PbO2 (space group I41/amd)
functional: r2SCAN meta-GGA
lattice parameter along the a axis: 4.227 Å
unit cell dimension c: 10.75 Å
ρ: 8.271 g cm⁻³
⟨d_NN⟩: 2.172 Å
average distance between Pb and its 6 nearest neighbours: 2.174 Å
observed: PbO2 (tetragonal, P42/mnm): density = 9.37 g/cm³

CrB-type YSi (space group Cmcm), +1.6% uniaxial strain along [100]
functional: r2SCAN meta-GGA
lattice parameter along the a axis: 4.355 Å
cell length b: 10.54 Å
unit cell dimension c: 3.820 Å
ρ: 4.434 g cm⁻³
⟨d_NN⟩: 2.733 Å
minimum first-shell distance around Si: 2.491 Å
observed: YSi (Cmcm): a = 4.25, c = 3.83 Å (on the paper's own axes); unstrained YSi (Bf, Cmcm): density = 4.5 g/cm³

TiSn3S8 (space group R-3m)
functional: r2SCAN meta-GGA
lattice parameter along the a axis: 7.376 Å
unit cell dimension c: 17.49 Å
ρ: 3.993 g cm⁻³
⟨d_NN⟩: 2.511 Å

InGaAlAs3 (space group P3m1), uniaxial [0001] strain of +1.5%
functional: r2SCAN meta-GGA
lattice parameter along the a axis: 4.097 Å
unit cell dimension c: 10.26 Å
ρ: 4.857 g cm⁻³
⟨d_NN⟩: 2.497 Å
minimum first-shell distance around In: 2.585 Å
longest In–X distance (X = first-shell neighbor): 2.658 Å

Sc4Au3Sn (space group C2/m)
functional: r2SCAN meta-GGA
lattice parameter along the a axis: 8.346 Å
cell length b: 4.812 Å
unit cell dimension c: 8.607 Å
ρ: 9.034 g cm⁻³
⟨d_NN⟩: 2.873 Å
average distance between Sn and its 14 nearest neighbours: 3.262 Å

TiRh (space group P4/mmm)
functional: r2SCAN+D4
lattice parameter along the a axis: 2.938 Å
unit cell dimension c: 3.385 Å
observed: a = 2.95, c = 3.36 Å (tetragonally distorted CsCl type)

BaMg2P2 (space group I4/mmm)
functional: r2SCAN meta-GGA
lattice parameter along the a axis: 4.232 Å
unit cell dimension c: 13.42 Å
ρ: 3.425 g cm⁻³
⟨d_NN⟩: 2.768 Å
d_min(Mg–any atom): 2.576 Å

guanajuatite (Bi2Se3), ε_biax = +0.75% in the (001) plane
functional: r2SCAN meta-GGA
lattice parameter along the a axis: 12.45 Å
cell length b: 4.167 Å
unit cell dimension c: 11.57 Å
ρ: 7.249 g cm⁻³
⟨d_NN⟩: 2.771 Å
minimum first-shell distance around Se: 2.713 Å
observed: Bi2Se3 (Pnma): a = 11.83, b = 4.09, c = 11.62 Å (diffraction, on the paper's own axes); unstrained Bi2Se3 (hexagonal, R-3m): density = 7.5 g/cm³ (298 K)

CsNbB2O6 (space group Pmn21)
functional: r2SCAN+rVV10
lattice parameter along the a axis: 7.555 Å
cell length b: 3.962 Å
unit cell dimension c: 9.680 Å
observed: a = 7.527, b = 3.988, c = 9.717 Å (diffraction, on the paper's own axes)

PtAu4Cu3 (space group Pmmm)
functional: r2SCAN meta-GGA
lattice parameter along the a axis: 3.788 Å
cell length b: 4.016 Å
unit cell dimension c: 7.933 Å
ρ: 16.14 g cm⁻³
⟨d_NN⟩: 2.720 Å

α-Zr2N2S, uniaxial [0001] strain of -2.4%
functional: r2SCAN meta-GGA
lattice parameter along the a axis: 3.641 Å
unit cell dimension c: 6.284 Å
ρ: 5.583 g cm⁻³
⟨d_NN⟩: 2.275 Å
minimum first-shell distance around Zr: 2.143 Å
longest Zr–X distance (X = first-shell neighbor): 2.146 Å
observed: unstrained Zr2N2S (P-3m1): a = 3.605, c = 6.421 Å (powder, diffraction)

TaNb6Ru7 (space group P-1)
functional: r2SCAN meta-GGA
lattice parameter along the a axis: 4.389 Å
cell length b: 5.456 Å
unit cell dimension c: 9.543 Å

K2NiF4-type Ca2SiO4, Ru replacing Ca, 1-in-10 replacement
functional: r2SCAN meta-GGA
lattice parameter along the a axis: 3.566 Å
unit cell dimension c: 11.68 Å
average of the 9 shortest interatomic distances from the doping site: 2.527 Å
relative change in volume per atom: -0.283 %

MgScCu4 (space group F-43m)
functional: r2SCAN meta-GGA
lattice parameter along the a axis: 7.002 Å
ρ: 6.259 g cm⁻³
⟨d_NN⟩: 2.611 Å
minimum first-shell distance around Cu: 2.465 Å
longest Cu–X distance (X = first-shell neighbor): 2.485 Å

AgGaSe2 (space group P-4m2), +1.6% uniaxial strain along [110]
functional: r2SCAN meta-GGA
lattice parameter along the a axis: 3.966 Å
unit cell dimension c: 6.328 Å
ρ: 5.599 g cm⁻³
⟨d_NN⟩: 2.491 Å
minimum first-shell distance around Ag: 2.638 Å
longest Ag–X distance (X = first-shell neighbor): 2.638 Å
observed: unstrained AgGaSe2 (chalcopyrite, I-42d): density = 5.84 g/cm³ (X-ray)

Fe2PdAl2B2 (space group Cmmm), ε_biax = -1.6% in the (001) plane
functional: DFT (PBEsol)
lattice parameter along the a axis: 2.830 Å
cell length b: 17.61 Å
unit cell dimension c: 2.856 Å
ρ: 6.851 g cm⁻³
⟨d_NN⟩: 2.110 Å
minimum first-shell distance around Pd: 2.604 Å